Calculated properties

Compound & Space group & System & Theory & Remark & Result & lab value \\
\hline
Ti2ZrB6 & No. 166 & - & PET-OMAD-S (machine-learned potential) & - & isotropically averaged linear thermal expansion coefficient (TEC) at room temperature 3.990 10⁻⁶/K; overall Grueneisen parameter (T = 300 K) 0.954; heat capacity at constant pressure (300 K) 139.32 J/(mol K); standard entropy at 298.15 K 95.85 J/(mol K) & - \\
ordered Hf0.5Zr0.5C & No. 123 & - & DFT-PBEsol & - & isotropically averaged linear thermal expansion coefficient (TEC) at room temperature 5.410 10⁻⁶/K; overall Grueneisen parameter (T = 300 K) 1.595; heat capacity at constant pressure (300 K) 37.86 J/(mol K); standard entropy at 298.15 K 35.74 J/(mol K) & - \\
Li4Zn3CdAs4 & P-43m & - & DFT-PBEsol & - & isotropically averaged linear thermal expansion coefficient (TEC) at room temperature 16.37 10⁻⁶/K; overall Grueneisen parameter (T = 300 K) 1.343; heat capacity at constant pressure (300 K) 279.4 J/(mol K); standard entropy at 298.15 K 372.5 J/(mol K) & - \\
B1 NaH & - & at a pressure of 6 GPa & DFT-PBEsol & - & isotropically averaged linear thermal expansion coefficient (TEC) at room temperature 15.84 10⁻⁶/K; overall Grueneisen parameter (T = 300 K) 0.974; heat capacity at constant pressure (300 K) 30.92 J/(mol K); standard entropy at 298.15 K 31.82 J/(mol K) & NaH (Fm-3m) at ambient pressure: linear thermal expansion coefficient = 64 10⁻⁶/K (300 to 673 K), heat capacity = 36.39 J/(mol K) (298 K), standard entropy = 40.02 J/(mol K) (298 K) \\
Ti4CN3 & No. 221 & - & DFT-PBEsol & - & isotropically averaged linear thermal expansion coefficient (TEC) at room temperature 6.375 10⁻⁶/K; overall Grueneisen parameter (T = 300 K) 1.771; heat capacity at constant pressure (300 K) 145.12 J/(mol K); standard entropy at 298.15 K 109.36 J/(mol K) & - \\
Al & No. 225 & at a pressure of 3 GPa & DFT-PBEsol & - & isotropically averaged linear thermal expansion coefficient (TEC) at room temperature 15.91 10⁻⁶/K; overall Grueneisen parameter (T = 300 K) 1.913; heat capacity at constant pressure (300 K) 23.30 J/(mol K); standard entropy at 298.15 K 25.18 J/(mol K) & Al (Fm-3m) at ambient pressure: Grüneisen parameter = 2.1 (from cV/beta extrapolated to 0 K), heat capacity = 24.3 J/(mol K) (at STP); Al (fcc, Fm-3m) at ambient pressure: linear thermal expansion coefficient = 23 10⁻⁶/K (298 K), standard entropy = 28.3 J/(mol K) (298 K) \\
ZrCo2Si2 & Fmmm & - & PET-OMAD-S (machine-learned potential) & - & isotropically averaged linear thermal expansion coefficient (TEC) at room temperature 8.024 10⁻⁶/K; overall Grueneisen parameter (T = 300 K) 1.633; heat capacity at constant pressure (300 K) 107.30 J/(mol K); standard entropy at 298.15 K 112.25 J/(mol K) & - \\
K2S & No. 225 & - & DFT-PBEsol & - & isotropically averaged linear thermal expansion coefficient (TEC) at room temperature 25.48 10⁻⁶/K; overall Grueneisen parameter (T = 300 K) 1.292; heat capacity at constant pressure (300 K) 74.43 J/(mol K); standard entropy at 298.15 K 117.36 J/(mol K) & heat capacity = 74.68 J/(mol K) (298.15 K) \\
NaI & No. 225 & - & DFT-PBEsol & - & isotropically averaged linear thermal expansion coefficient (TEC) at room temperature 41.69 10⁻⁶/K; overall Grueneisen parameter (T = 300 K) 1.731; heat capacity at constant pressure (300 K) 52.14 J/(mol K); standard entropy at 298.15 K 97.72 J/(mol K) & linear thermal expansion coefficient = 44.7 10⁻⁶/K (300 K), Grüneisen parameter = 1.59 (298.15 K, thermodynamic), heat capacity = 52.1 J/(mol K) (298.15 K, evaluated compilation), standard entropy = 98.5 J/(mol K) (298 K) \\
zincblende GaP & No. 216 & - & PET-OMAD-S (machine-learned potential) & - & isotropically averaged linear thermal expansion coefficient (TEC) at room temperature 4.882 10⁻⁶/K; overall Grueneisen parameter (T = 300 K) 0.635; heat capacity at constant pressure (300 K) 44.02 J/(mol K); standard entropy at 298.15 K 54.12 J/(mol K) & linear thermal expansion coefficient = 5.3 10⁻⁶/K (zincblende, single crystal, 300 K, n-type, 1-8e16 cm-3), Grüneisen parameter = 0.76 (high-temperature value, thermal expansion), heat capacity = 44.4 J/(mol K) (298 K), standard entropy = 52.3 J/(mol K) (cubic, 298 K) \\
body-centered cubic Ta & - & - & PET-OMAD-S (machine-learned potential) & - & isotropically averaged linear thermal expansion coefficient (TEC) at room temperature 7.863 10⁻⁶/K; overall Grueneisen parameter (T = 300 K) 1.829; heat capacity at constant pressure (300 K) 24.65 J/(mol K); standard entropy at 298.15 K 43.30 J/(mol K) & linear thermal expansion coefficient = 6.5 10⁻⁶/K (300 K, experiment column), Grüneisen parameter = 1.69 (at normal volume (V/V0 = 1)), heat capacity = 25.3 J/(mol K) (273 to 373 K, mean over range), standard entropy = 41.5 J/(mol K) (298 K) \\
ordered Zn0.5Hg0.5Se & No. 115 & - & DFT-PBEsol & - & isotropically averaged linear thermal expansion coefficient (TEC) at room temperature 5.790 10⁻⁶/K; overall Grueneisen parameter (T = 300 K) 0.641; heat capacity at constant pressure (300 K) 48.14 J/(mol K); standard entropy at 298.15 K 85.98 J/(mol K) & - \\
ordered Mg0.75Cd0.25Ag & No. 229 & - & PET-OMAD-S (machine-learned potential) & - & isotropically averaged linear thermal expansion coefficient (TEC) at room temperature 23.01 10⁻⁶/K; overall Grueneisen parameter (T = 300 K) 2.257; heat capacity at constant pressure (300 K) 49.92 J/(mol K); standard entropy at 298.15 K 79.14 J/(mol K) & - \\
TlY & No. 166 & - & DFT-PBEsol & - & isotropically averaged linear thermal expansion coefficient (TEC) at room temperature 16.69 10⁻⁶/K; overall Grueneisen parameter (T = 300 K) 1.969; heat capacity at constant pressure (300 K) 51.40 J/(mol K); standard entropy at 298.15 K 99.50 J/(mol K) & - \\
bcc Mo & - & - & DFT-PBE & - & isotropically averaged linear thermal expansion coefficient (TEC) at room temperature 5.420 10⁻⁶/K; overall Grueneisen parameter (T = 300 K) 1.702; heat capacity at constant pressure (300 K) 23.95 J/(mol K); standard entropy at 298.15 K 29.56 J/(mol K) & linear thermal expansion coefficient = 5 10⁻⁶/K (at STP), Grüneisen parameter = 1.58, heat capacity = 24.1 J/(mol K) (bcc, 293 K), standard entropy = 6.83 cal/(mol K) (298 K, low-temperature calorimetry) \\
ordered Mo0.25W0.75 & No. 225 & - & PET-OMAD-S (machine-learned potential) & - & isotropically averaged linear thermal expansion coefficient (TEC) at room temperature 5.210 10⁻⁶/K; overall Grueneisen parameter (T = 300 K) 1.784; heat capacity at constant pressure (300 K) 23.83 J/(mol K); standard entropy at 298.15 K 32.55 J/(mol K) & - \\
BeH2 & No. 136 & - & DFT-PBEsol & doubtful & isotropically averaged linear thermal expansion coefficient (TEC) at room temperature 12.29 10⁻⁶/K; basal-plane linear expansion coefficient α_⊥ at room temperature 19.22 10⁻⁶/K; linear thermal expansion coefficient parallel to the c axis at room temperature -1.572 10⁻⁶/K; overall Grueneisen parameter (T = 300 K) 1.108; heat capacity at constant pressure (300 K) 28.488 J/(mol K); standard entropy at 298.15 K 18.903 J/(mol K) & BeH2 (phase not stated): standard entropy = 17.6 J/(mol K) (298 K) \\
B1 BaO & - & - & DFT (LDA) & - & isotropically averaged linear thermal expansion coefficient (TEC) at room temperature 12.61 10⁻⁶/K; overall Grueneisen parameter (T = 300 K) 1.708; heat capacity at constant pressure (300 K) 47.66 J/(mol K); standard entropy at 298.15 K 70.18 J/(mol K) & linear thermal expansion coefficient = 17.8 10⁻⁶/K (B1, 293 to 1148 K), Grüneisen parameter = 1.598 (rock salt, 296 K), heat capacity = 47.45 J/(mol K) (298 K), standard entropy = 70.42 J/(mol K) (298 K) \\
rocksalt NaCl & No. 225 & - & DFT-PBEsol & - & isotropically averaged linear thermal expansion coefficient (TEC) at room temperature 37.99 10⁻⁶/K; overall Grueneisen parameter (T = 300 K) 1.645; heat capacity at constant pressure (300 K) 50.52 J/(mol K); standard entropy at 298.15 K 71.86 J/(mol K) & linear thermal expansion coefficient = 43 10⁻⁶/K (298 to 573 K, thermomechanical analyser), Grüneisen parameter = 1.58, heat capacity = 12 cal/(mol K) (298 K), standard entropy = 72.13 J/(mol K) (halite, 298 K) \\
alpha-CsCl & Pm-3m & - & DFT-PBEsol & - & isotropically averaged linear thermal expansion coefficient (TEC) at room temperature 49.39 10⁻⁶/K; overall Grueneisen parameter (T = 300 K) 2.289; heat capacity at constant pressure (300 K) 54.16 J/(mol K); standard entropy at 298.15 K 101.98 J/(mol K) & linear thermal expansion coefficient = 46.3 10⁻⁶/K (293 K), Grüneisen parameter = 2.04, heat capacity = 52.5 J/(mol K) (298.15 K, evaluated compilation), standard entropy = 101.17 J/(mol K) (298 K) \\
Si4Ge3C & No. 215 & - & DFT-PBEsol & - & isotropically averaged linear thermal expansion coefficient (TEC) at room temperature 3.692 10⁻⁶/K; overall Grueneisen parameter (T = 300 K) 0.582; heat capacity at constant pressure (300 K) 163.76 J/(mol K); standard entropy at 298.15 K 179.12 J/(mol K) & - \\
ZnTe & F-43m & at 1.5 GPa & DFT-PBEsol & - & isotropically averaged linear thermal expansion coefficient (TEC) at room temperature 6.468 10⁻⁶/K; overall Grueneisen parameter (T = 300 K) 0.761; heat capacity at constant pressure (300 K) 48.12 J/(mol K); standard entropy at 298.15 K 80.90 J/(mol K) & ZnTe (F-43m) at ambient pressure: linear thermal expansion coefficient = 8.3 10⁻⁶/K, heat capacity = 49.48 J/(mol K) (298 K, from fit to measured heat capacities, calorimetry); ZnTe (zincblende, F-43m) at ambient pressure: Grüneisen parameter = 0.07 (low-temperature limit, from thermal expansion), standard entropy = 79 J/(mol K) (298 K) \\
ordered NaBr0.5Cl0.5 & No. 123 & - & DFT-PBEsol & - & isotropically averaged linear thermal expansion coefficient (TEC) at room temperature 39.78 10⁻⁶/K; overall Grueneisen parameter (T = 300 K) 1.724; heat capacity at constant pressure (300 K) 51.22 J/(mol K); standard entropy at 298.15 K 79.70 J/(mol K) & - \\
Al4As3P & P-43m & - & PET-OMAD-S (machine-learned potential) & - & isotropically averaged linear thermal expansion coefficient (TEC) at room temperature 3.603 10⁻⁶/K; overall Grueneisen parameter (T = 300 K) 0.472; heat capacity at constant pressure (300 K) 174.80 J/(mol K); standard entropy at 298.15 K 212.40 J/(mol K) & - \\
AlBaSiH & No. 8 & - & PET-OMAD-S (machine-learned potential) & - & isotropically averaged linear thermal expansion coefficient (TEC) at room temperature 13.46 10⁻⁶/K; overall Grueneisen parameter (T = 300 K) 1.238; heat capacity at constant pressure (300 K) 75.12 J/(mol K); standard entropy at 298.15 K 97.64 J/(mol K) & - \\
rocksalt CaTe & - & - & DFT (LDA) & - & isotropically averaged linear thermal expansion coefficient (TEC) at room temperature 14.47 10⁻⁶/K; overall Grueneisen parameter (T = 300 K) 1.454; heat capacity at constant pressure (300 K) 48.98 J/(mol K); standard entropy at 298.15 K 78.78 J/(mol K) & standard entropy = 80.8 J/(mol K) (298 K) \\
AlB2-type ZrB2 & - & - & DFT-PBEsol & - & isotropically averaged linear thermal expansion coefficient (TEC) at room temperature 4.653 10⁻⁶/K; overall Grueneisen parameter (T = 300 K) 1.330; heat capacity at constant pressure (300 K) 48.18 J/(mol K); standard entropy at 298.15 K 34.89 J/(mol K) & linear thermal expansion coefficient = 6 10⁻⁶/K (298 to 1273 K, approximate), heat capacity = 48.2 J/(mol K) (C32, 298 K), standard entropy = 35.94 J/(mol K) (298.15 K, adiabatic calorimetry) \\
C & No. 227 & at a pressure of 8 GPa & DFT-PBEsol & - & isotropically averaged linear thermal expansion coefficient (TEC) at room temperature 0.918 10⁻⁶/K; overall Grueneisen parameter (T = 300 K) 0.720; heat capacity at constant pressure (300 K) 6.120 J/(mol K); standard entropy at 298.15 K 2.324 J/(mol K) & C (Fd-3m) at ambient pressure: standard entropy = 2.38 J/(mol K) (298.15 K, evaluated compilation); C (diamond, Fd-3m) at ambient pressure: linear thermal expansion coefficient = 1 10⁻⁶/K (300 K, type IIa), Grüneisen parameter = 1.1 (298 K, from expansion), heat capacity = 6.13 J/(mol K) (300 K, type IIb) \\
ordered MgAgSb0.75As0.25 & No. 215 & - & DFT-PBEsol & - & isotropically averaged linear thermal expansion coefficient (TEC) at room temperature 16.82 10⁻⁶/K; overall Grueneisen parameter (T = 300 K) 1.912; heat capacity at constant pressure (300 K) 74.28 J/(mol K); standard entropy at 298.15 K 118.20 J/(mol K) & - \\
zincblende ZnSe & No. 216 & - & PET-OMAD-S (machine-learned potential) & - & isotropically averaged linear thermal expansion coefficient (TEC) at room temperature 6.905 10⁻⁶/K; overall Grueneisen parameter (T = 300 K) 0.738; heat capacity at constant pressure (300 K) 47.54 J/(mol K); standard entropy at 298.15 K 72.44 J/(mol K) & linear thermal expansion coefficient = 7.2 10⁻⁶/K (sphalerite), Grüneisen parameter = 0 (zincblende, low-temperature limit, from thermal expansion), heat capacity = 50 J/(mol K) (298 K, experimental value from handbooks), standard entropy = 71.1 J/(mol K) (cubic, 298 K) \\
BaSr3N2Br2 & Pm & - & PET-OMAD-S (machine-learned potential) & - & isotropically averaged linear thermal expansion coefficient (TEC) at room temperature 19.70 10⁻⁶/K; overall Grueneisen parameter (T = 300 K) 1.668; heat capacity at constant pressure (300 K) 194.32 J/(mol K); standard entropy at 298.15 K 302.88 J/(mol K) & - \\
HfTi3B8 & P6/mmm & - & DFT-PBEsol & - & isotropically averaged linear thermal expansion coefficient (TEC) at room temperature 4.739 10⁻⁶/K; overall Grueneisen parameter (T = 300 K) 1.310; heat capacity at constant pressure (300 K) 181.0 J/(mol K); standard entropy at 298.15 K 124.9 J/(mol K) & - \\